First-principles data

As measured, KCl (Fm-3m) has a bulk modulus of 18.1 GPa (295 K, Voigt-Reuss-Hill average of measured elastic constants). When rock-salt KCl (Fm-3m) is calculated with RPBE, the bulk modulus is 13 GPa.
When alpha-NaFeO2-type SrHfN2 (R-3m) is calculated with r2SCAN meta-GGA, the phonon cutoff frequency is 618 1/cm, the phonon band centre is 292 1/cm, the first-moment Debye temperature is 561 K, the max. phononic bandgap width is 0 1/cm, the zero-point energy is 54.4 meV atom⁻¹ and the mass-specific isochoric heat capacity at 298 K is 0.280 J/g·K.
When MgHf2In (Fm-3m) is calculated with PET-OMAD-S (machine-learned potential), the softest optical mode frequency at q = 0 (negative if unstable) is 108.1 1/cm.
We ran r2SCAN meta-GGA on Th3Pt4Al4 (Immm) and found that its Th 6d PDOS at EF (states/eV/Th atom) is 0.93, its Th 5f PDOS at EF (states/eV/Th atom) is 0.25, its Pt 5d PDOS at EF (states/eV/Pt atom) is 0.15 and its Al 3p PDOS at EF (states/eV/Al atom) is 0.31.
We ran r2SCAN meta-GGA on the Hf2SiN4(210) surface (Fd-3m) and found that its surface energy is 1.51 J m-2.
We ran r2SCAN meta-GGA on Mn2RhZn (F-43m) and found that its Drude plasma frequency is 3.58 eV, its square root of the mean-square Fermi velocity is 3.87 ×10⁵ m/s and its ρλ is 15.3 ×10⁻¹⁶ Ω m².
When Ba3CuPu2O9 (C2/m) is calculated with r2SCAN meta-GGA, the magnetization M is 0.00 μB/atom.
We ran r²SCAN with HSE06 band edges on hydrogen in an interstitial position (H_i) in TeSeO4 (Cc) and found that its 0–0 transition energy for hole capture starting from charge state -1 is 2.37 eV, its relaxation energy E_rel (hole capture, initial charge -1) is 1.14 eV, its mean phonon energy Eph for capture of a hole by the -1 charge state is 53 meV, its classical barrier for nonradiative hole capture in charge state -1 is 0.33 eV, its luminescence peak if a centre of charge -1 captures a hole radiatively is 1.23 eV and its emission linewidth at 300 K for hole capture by the -1 charge state is 0.66 eV.
When NbVB4 (P6/mmm) is calculated with r2SCAN meta-GGA (remark: metallic, and in good metals electrons carry most of the heat), the bulk-to-shear modulus ratio is 1.26, the longitudinal wave velocity is 9.98 km s⁻¹, the transverse elastic wave velocity vt is 6.20 km s⁻¹, the Debye-averaged speed of sound is 6.83 km s⁻¹, the Debye temperature TD is 997 K and the κL,min is 3.0 W m-1 K-1.
We ran PBEsol+DMFT on tantalum-site niobium (NbTa) (site 2 of 3) in Li2Ta3N5 (C2/m) (16.7% Nb doping) and found that its largest paramagnetic-state d-shell local moment at long times is 0.062 μ_B and its instantaneous d-shell moment (maximum over sites) is 1.565 μ_B.
When ordered SnTe0.8S0.2 (I4/mmm) is calculated with HSE06 hybrid DFT, the calculated electronic band gap Eg with SOC included is 0.00 eV.
When Cs2CeCl8 (C2/m) is calculated with r²SCAN+rVV10 shifted to the HSE06 gap, the zero-frequency electronic refractive index is 1.75, the ε∞ is 3.06, the index of refraction at 589 nm is 1.81, the Δn(λ → ∞) is 0.156, the birefringence Δn at 589 nm is 0.180 and the Abbe number (νd) is 16.